Calculated properties

GGA-PBEsol run on HfNi5 [Cmmm, #65], in the unit cell of HfPd5 finished: lowest optical phonon at the zone centre (negative if imaginary) = 57.97 cm⁻¹
GGA-PBEsol run on Be4SeTe3 [P-4m2, #115] finished: lowest optical phonon at the zone centre (negative if imaginary) = 75.99 cm⁻¹, mean electronic relative permittivity = 7.270, mean lattice thermal conductivity at 300 K = 44.93 W/(m K), lattice thermal conductivity across the c axis at 300 K = 49.27 W/(m K), lattice thermal conductivity along the c axis at 300 K = 36.26 W/(m K), mean lattice thermal conductivity at 300 K with a single isotope of each element = 66.30 W/(m K)
PET-MAD-S 1.6 (machine-learned potential) run on HgMg2S2Te [Cm, #8] finished: lowest optical phonon at the zone centre (negative if imaginary) = 32.75 cm⁻¹
r²SCAN run on AgCl6Cu [R-3, #148] finished: lowest optical phonon at the zone centre (negative if imaginary) = -28.95 cm⁻¹
SevenNet-0 (machine-learned potential) run on HfN2OZr [I4mm, #107] finished: lowest optical phonon at the zone centre (negative if imaginary) = 143.7 cm⁻¹
PET-MAD-S 1.6 (machine-learned potential) run on BaMgPt2Al [I-4m2] finished: lowest optical phonon at the zone centre (negative if imaginary) = 85.92 cm⁻¹
r²SCAN run on Ga3AlP2As2 [P3m1], +2.4% uniaxial strain along [1-100], other dimensions held finished: lowest optical phonon at the zone centre (negative if imaginary) = 53.77 cm⁻¹
PET-OMAD-S (machine-learned potential) run on LaPRh [P-6m2, #187] finished: lowest optical phonon at the zone centre (negative if imaginary) = 94.62 cm⁻¹
GGA-PBEsol run on GeMoNi [Pnma, #62] finished: lowest optical phonon at the zone centre (negative if imaginary) = 83.55 cm⁻¹
r²SCAN run on In2MgSe4 [I-42m, #121], +1.6% equibiaxial strain in (110), other strain components zero finished: lowest optical phonon at the zone centre (negative if imaginary) = 64.87 cm⁻¹
MACE-MPA-0 (machine-learned potential) run on O2P2S3Sr2 [C2/m, #12] finished: lowest optical phonon at the zone centre (negative if imaginary) = -253.3 cm⁻¹
r²SCAN+D3(BJ) run on KYSe2 [P-3m1] finished: lowest optical phonon at the zone centre (negative if imaginary) = 88.39 cm⁻¹, mean electronic relative permittivity = 4.913, long-wavelength refractive index (mean over directions) = 2.217, birefringence (extraordinary less ordinary index) = -0.280
PET-OMAD-S (machine-learned potential) run on hexagonal Be3N2 finished: lowest optical phonon at the zone centre (negative if imaginary) = 236.6 cm⁻¹
GGA-PBEsol run on CrMn2Ni [Fm-3m, #225] (remark: doubtful) finished: lowest optical phonon at the zone centre (negative if imaginary) = 227.3 cm⁻¹
HSE06 run on CsF4KRb2 [Imm2, #44] finished: lowest optical phonon at the zone centre (negative if imaginary) = -48.26 cm⁻¹
r²SCAN run on Ag2KSb [Fm-3m, #225] finished: lowest optical phonon at the zone centre (negative if imaginary) = 22.92 cm⁻¹
EAM (force field) run on AgCuTi4 [P4/mmm, #123], in the unit cell of Ti4AuAg (remark: doubtful: it relaxed to a cell whose proportions differ from the given one's by over 8%) finished: lowest optical phonon at the zone centre (negative if imaginary) = 57.45 cm⁻¹
SOGGA run on RaBaSe2 [R-3m] finished: lowest optical phonon at the zone centre (negative if imaginary) = 63.76 cm⁻¹
PET-OMAD-S (machine-learned potential) run on In2GaNAs2 [Imm2] finished: lowest optical phonon at the zone centre (negative if imaginary) = 49.56 cm⁻¹
GGA-PBEsol run on Ge2La2Se [R-3m, #166], under +0.75% shear between [0001] and [11-20] finished: lowest optical phonon at the zone centre (negative if imaginary) = 93.59 cm⁻¹
r²SCAN run on HfTi3Si2C6 [P3m1], -1.5% biaxial strain in the (0001) plane finished: lowest optical phonon at the zone centre (negative if imaginary) = 21.78 cm⁻¹
PET-MAD-S 1.6 (machine-learned potential) run on Hf2N4TiZr [P-6m2, #187] finished: lowest optical phonon at the zone centre (negative if imaginary) = 88.87 cm⁻¹
EAM (force field) run on Al5Pt [C2/m, #12] finished: lowest optical phonon at the zone centre (negative if imaginary) = 88.00 cm⁻¹
GGA-PBEsol run on delafossite PdCoO2 [R-3m], +1% uniaxial strain along [0001] finished: lowest optical phonon at the zone centre (negative if imaginary) = 159.4 cm⁻¹, resistivity from phonons at 300 K (in the basal plane) = 3.034 μΩ cm, resistivity from phonons at 300 K (along c) = 311.7 μΩ cm, electron-phonon coupling constant λ = 0.052, electrons' mean free path at 300 K = 47.42 nm [experiment: unstrained PdCoO2 (delafossite, R-3m): resistivity = 2100 μΩ cm (along c, 298 K); unstrained PdCoO2 (R-3m): resistivity = 3.05 μΩ cm (in the basal plane, 295 K, ion-beam-patterned bars)]
r²SCAN+D3(BJ)-ATM run on GeMg4O8Si [P3m1, #156] finished: lowest optical phonon at the zone centre (negative if imaginary) = 141.1 cm⁻¹, mean electronic relative permittivity = 2.843, long-wavelength refractive index (mean over directions) = 1.686, birefringence (extraordinary less ordinary index) = 0.044
PET-MAD-S 1.6 (machine-learned potential) run on SnZr2 [I4/mcm, #140] finished: lowest optical phonon at the zone centre (negative if imaginary) = 48.67 cm⁻¹
HISS run on PdPt2Bi2 [R-3m] finished: lowest optical phonon at the zone centre (negative if imaginary) = 74.75 cm⁻¹
EAM (force field) run on CuNi3 [P4/mmm, #123] finished: lowest optical phonon at the zone centre (negative if imaginary) = 146.7 cm⁻¹
GGA-PBEsol run on Ta2AuSi [P4/mmm] finished: lowest optical phonon at the zone centre (negative if imaginary) = 92.81 cm⁻¹
GGA-PBEsol run on zinc-blende CdTe [F-43m], +3% shear strain between [001] and [110] finished: lowest optical phonon at the zone centre (negative if imaginary) = 140.2 cm⁻¹
MACE-MPA-0 (machine-learned potential) run on CrF6Zn [R-3, #148], under uniaxial strain of +1.2% in the [0001] direction finished: lowest optical phonon at the zone centre (negative if imaginary) = 96.59 cm⁻¹
SevenNet-l3i5 (machine-learned potential) run on Al2Co4InMn [Pmmm, #47] finished: lowest optical phonon at the zone centre (negative if imaginary) = 68.82 cm⁻¹